Q: What does r²SCAN give for ordered Na1.5Li0.5BeH4 (P-3m1)?
A: The hull distance is 8 meV per atom, the atomization energy per atom is 2.54 eV/atom and the calculated density is 1.24 g/cm3.

Task: estimate the r²SCAN result for TlCuPO4 (C2/c) (temperature: 300 K).
Answer: lattice thermal conductivity (κ_l) along [100] 1.1 W/(m K), lattice thermal conductivity along the b axis 1.5 W/(m K) and κ_L along c 0.68 W/(m K)

Task: estimate the PET-OMat-S (machine-learned potential) result for rhombohedral KNbO3 (R3m) (-1% biaxial strain in the (10-10) plane).
Answer: strain-induced change in total energy 0.466 meV per atom and average in-plane stress (tensile positive) -0.998 GPa

Q: What does r²SCAN+rVV10 with HSE06 band edges give for the tetragonal Sr2TiO4(001)/cubic BaO(100) heterojunction?
A: The VBO (Sr2TiO4 − BaO) is -0.77 eV and the CBO (Sr2TiO4 − BaO) is -0.46 eV.

Task: estimate the r²SCAN result for Y3Ag5Zn6 (Immm).
Answer: g(E_F) 0.45 per eV per atom

Task: estimate the r²SCAN result for CeAgF5 (C2/c).
Answer: mean atomic volume 19.0 Å³/atom

Q: What does r²SCAN give for Ni2MnGe (P4/mmm)?
A: The total magnetic moment per atom is 0.00 μB per atom.

Q: What does HSE06+D3 give for C6H10O6 (C2) (6 GPa)?
A: The maximum first-shell H–neighbour separation r_max is 1.096 Å and the relative volume change is -17.22 %.

Task: estimate the r²SCAN+U result for Sr2NiTiO6 (Fm-3m).
Answer: hull distance 68 meV per atom and calculated density 5.62 g/cm3

Task: estimate the r²SCAN+U result for LiBiNiF6 (P42nm).
Answer: mean atomic volume 13.1 Å³/atom

Q: What does r²SCAN shifted to the HSE06 gap give for potassium metazirconate (K2ZrO3) (Pnma)?
A: The refractive index n (λ → ∞) is 1.74, the high-frequency relative permittivity is 3.03, the real part of the complex refractive index at 589 nm is 1.77, the long-wavelength refractive-index anisotropy is 0.062, the 589 nm birefringence is 0.065 and the Abbe value is 41.

Task: estimate the r²SCAN result for Sr2PtGe3 (Fmmm).
Answer: g(E_F) 0.33 per eV per atom

Task: estimate the PBEsol+DMFT result for Sr2AuNi2 (Immm).
Answer: highest long-lived on-site d-electron moment in the paramagnetic (PM) phase 0.123 Bohr magnetons, largest instantaneous d-shell magnetic moment 0.922 Bohr magnetons and quasiparticle mass enhancement 1.398

Q: What does r²SCAN give for TiPd6Au2 (Fmmm)?
A: The titanium 3d density of states at the Fermi energy per eV per titanium atom is 0.62, the palladium 4d density of states at the Fermi energy per eV per palladium atom is 0.35 and the gold 5d density of states at the Fermi energy per eV per gold atom is 0.11.

Task: estimate the a Pourbaix diagram (r²SCAN, with tabulated energies of ions and oxides) result for Mg2Ag3Ga (Cmmm) (pH: 7).
Answer: Pourbaix decomposition energy at pH 7 and 1.23 V 3.15 eV/atom, mole fraction of constituent elements other than O and H leached or evolved as gas at 1.23 V, pH 7 83 % and volume ratio of oxygen-containing solid products to the parent phase at pH 7 and 1.23 V 0.2

Q: What does HSE give for C12H9I2N3Pb (Cc)?
A: The calculated band gap is 2.38 eV.

Task: estimate the rev-vdW-DF2 result for 2H-WSe2 (P63/mmc) (-3% uniaxial strain along [0001]).
Answer: lowest zone-center optical phonon frequency (negative if imaginary) 27.64 cm⁻¹, mean κ_lat (T = 300 K) 34.74 W/(m K), κ_lat ⊥ c at 300 K 49.71 W/(m K), lattice thermal conductivity in the c direction at 300 K 4.812 W/(m K) and directionally averaged lattice thermal conductivity at 300 K without isotope scattering 37.48 W/(m K)
In experiments on unstrained WSe2 (P63/mmc), the thermal conductivity is 40 W/(m K) (in the basal plane, 295 K, time-domain thermoreflectance) and the thermal conductivity is 2.2 W/(m K) (along c, 295 K, time-domain thermoreflectance).

Q: What does r²SCAN+U give for Cs2CaPuI6 (Fm-3m)?
A: The hull distance is 24 meV per atom and the calculated density is 4.41 g/cm3.

Task: estimate the r²SCAN result for LaPdCuAs2 (I-4m2).
Answer: average Bader charge of La 1.59 e, average Bader charge of Pd -0.39 e, average Bader charge of Cu 0.18 e and average Bader charge of As -0.69 e

Q: What does r²SCAN give for Ni3Au2Sn2 (R-3m)?
A: The reflectance at 450 nm is 44 %, the reflectance at 550 nm is 47 %, the reflectance at 633 nm is 52 % and the reflectance at 650 nm is 53 %.

Q: What does r²SCAN give for BaLaAsO (Pmc21)?
A: The electronic band gap at the r2SCAN level without SOC is 0.84 eV.

Task: estimate the r²SCAN+D3(BJ)+SOC result for lithium hydroselenide (LiHSe) (P-1) (cell parameters taken from InHSe).
Answer: calculated min. direct gap 1.810 eV

Task: estimate the r²SCAN result for ordered Sr0.5Ca0.5UO4 (C2/m).
Answer: ΔE_f -3.46 eV/atom

Q: What does TASK give for SrCa4CdTe6 (C2/m)?
A: The calculated band gap is 2.48 eV.

Q: What does HSE06 with spin-orbit coupling give for ordered KCdWTe2Br1.5Cl1.5 (R3)?
A: The E_g (HSE06+SOC) is 1.04 eV, the spin splitting at the top of the valence band with the HSE06 hybrid functional is 641 meV, the HSE06 spin-splitting energy ΔE at the CBM is 10 meV, the valley splitting Δ_v of the valence band edge at the HSE06 level is 641 meV and the direct–fundamental bandgap difference ΔE_g in HSE06 with SOC is 0.00 eV.

Q: What does r²SCAN give for Ag4Au5Sn (P4/mmm)?
A: The average Bader charge of Ag is 0.23 e, the average Bader charge of Au is -0.33 e and the average Bader charge of Sn is 0.73 e.

Q: What does r²SCAN+rVV10 give for ScHf2Te4 (C2/m)?
A: The 400–700 nm absorption cross section per volume of a sphere in water in the small-particle limit is 11 μm²/μm³ and the 700–1350 nm absorption cross section per volume of a sphere in water in the small-particle limit is 9.0 μm²/μm³.

Q: What does r²SCAN give for TlAgF3 (Pm-3m)?
A: The DOS at E_F with SOC is 0.28 per eV per atom.

Q: What does GGA-PBEsol give for Y2ScInN4 (Cmmm) (-1% uniaxial strain along [010])?
A: The lowest zone-center optical phonon frequency (negative if imaginary) is 82.82 cm⁻¹.

Q: What does r²SCAN give for MgHf2S4 (C2/m)?
A: The ΔE_f is -1.68 eV/atom.

Q: What does r²SCAN give for wurtzite gallium monophosphide (P63mc)?
A: The mean atomic volume is 20.2 Å³/atom.
As measured, GaP (F-43m) has a volume of 20.24 Å³/atom (diffraction).

Q: What does r²SCAN+U give for Na2FeReO6 (R-3)?
A: The principal component of the electric field gradient at the rhenium site is 1.59 ×10²¹ V/m², the η_Q(Re) is 0.29, the abs(C_Q) for Re is 74.8 MHz, the highest ν_NQR(Re) is 22.1 MHz, the principal component of the electric field gradient at the oxygen site is 4.23 ×10²¹ V/m² and the η_Q(O) is 0.15.